alpha-quartz GeO2 (space group P3121) was studied in r2SCAN, where its ordinary refractive index equals 1.708 and its refractive index nc (E ∥ c) equals 1.736. In the lab, GeO2 (P3121) shows a refractive index of 1.695 (α-quartz type, in the basal plane) and a refractive index of 1.735 (at 589 nm, along c, polarizing microscope).
Within r2SCAN, CaBi2PdO6 (space group R3) is found to have an ordinary refractive index of 2.632 and a refractive index nc (E ∥ c) of 2.532.